[r2SCAN + SOC] rhombohedral B4C [R-3m], electrons: 600 K Seebeck coefficient when doped to 1e+18 carriers per cubic centimeter = -753 uV/K, 600 K Seebeck coefficient when doped to 1e+19 carriers per cubic centimeter = -555 uV/K, 600 K Seebeck coefficient when doped to 1e+20 carriers per cubic centimeter = -358 uV/K, 600 K Seebeck coefficient when doped to 1e+21 carriers per cubic centimeter = -169 uV/K
[r²SCAN] VOCl [Pmmn, No. 59]: lattice constant a = 3.311 angstrom, b = 3.765 angstrom, cell length c = 8.284 angstrom; vs measured: a = 3.295 Å (powder X-ray Rietveld refinement, on the paper's own axes)
[r2SCAN+rVV10] amorphous As35Sb12Te53 (remark: a learned potential made the glass): mass density = 5.49 g/cm^3
[r²SCAN] Ir₃RhTa₄ [Pmmm, No. 47]: λ_dip (reflectance) = 740 nm, reflectance R(λ_dip) = 38 %
[r2SCAN+U] MgTiVP₃O₁₂ [Cc, No. 9]: valence band edge splitting ΔEv between spin channels = 1.86 eV, absolute difference between majority- and minority-spin CBM energies = 0.06 eV
[r²SCAN] Pd₇La [Fm3̄m, No. 225]: main component Vzz of the EFG tensor at La = 0.00 ×10²¹ V/m²
[r2SCAN+rVV10 shifted to the HSE06 gap] BeZnTe₂ [P4̄m2, No. 115]: calculated absorption onset relative to the band gap = 0.54 eV, absorption threshold for vertical transitions at α = 10 μm⁻¹ = 3.76 eV, α_dir(589 nm) = 0.00 per μm, ideal PCE at 0.5 μm absorber thickness (direct transitions only) = 3.8 %
[LAK] Nb₇Ta₄ [P1̄, No. 2]: near-Fermi-level density of states (DOS, window half-width ≈ 0.4 eV) = 1.324 states/eV per atom
[r²SCAN] YThPd2 [Amm2]: ωp = 3.96 eV, root mean square (RMS) electron velocity on the Fermi surface = 3.98 ×10⁵ m/s, ρ·λ = 13.6 ×10⁻¹⁶ Ω m², smallest principal plasma frequency = 3.47 eV, Drude plasma energy (maximum over directions) = 4.53 eV, best-axis ρλ = 10.6 ×10⁻¹⁶ Ω m²
[r²SCAN] VNb₄S₈ [P6₃/mmc, No. 194]: main component Vzz of the EFG tensor at V = 2.28 ×10²¹ V/m², asymmetry parameter of the electric field gradient at V = 0.01, absolute value of eQV_zz/h at the vanadium nucleus = 2.86 MHz, highest-frequency V NQR line = 0.613 MHz
[r2SCAN+rVV10] AgSrSCl [R3̄m, No. 166]: electron effective mass in the ab plane = 0.37 m_e, electron effective mass along [001] = 0.71 m_e
[r²SCAN] Cu₃AsS₃Se [Cm, No. 8], -2.25% equibiaxial strain in (010): near-Fermi-level density of states (DOS, window half-width ≈ 0.2 eV) = 0.099 states/eV per atom, strain energy per atom = 8.992 meV/atom, ⟨σ∥⟩ (tension positive) = -3.255 GPa
[HSE] MoAg₂CsCl₈ [P1̄, No. 2]: calculated electronic band gap = 0.00 eV
[PET-OMat-S (machine-learned potential)] Al₂SSeTe [P1, No. 1], P1 site ordering, fraction of unlike pairs = 62%: K0 = 25 GPa
[r²SCAN] TiSiSe [P4/nmm, No. 129]: atomic volume = 17.2 Å³/atom
[r²SCAN] Ir₅Ti₄Mg [P4/mmm, No. 123]: average net Bader charge per Mg atom = 1.61 e, average net Bader charge per Ti atom = 1.57 e, average net Bader charge per Ir atom = -1.58 e